[PBEsol+SOC] rock salt radium selenide (space group Fm-3m): volume = 38.3 A^3/atom
[r2SCAN] MgZn₃As₃ (magnesium zinc arsenide) (space group Imm2): volume = 21.1 A^3/atom
[PBEsol] MgCu₇O₈ (magnesium copper oxide) (space group Cm): volume = 11.2 A^3/atom
[r2SCAN] Co-Pt compound Co₂Pt₃ (space group P4₁32): volume = 13.8 A^3/atom
[r2SCAN] Cu₃CoS₄ (copper cobalt sulfide) (space group I-42m): volume = 17.1 A^3/atom
[r2SCAN+D3(BJ)] OBr₂ (space group I4₁/amd), at 0.5 GPa: volume = 22.9 A^3/atom
[r2SCAN] Ca₂Pd₂P (calcium palladium phosphide) (space group C2/c): volume = 19.8 A^3/atom
[r2SCAN] Ba₃Ge₂B₆O₁₆ (space group P-1): volume = 11.9 A^3/atom [experiment: volume = 11.74 Å³/atom (293 K, diffraction)]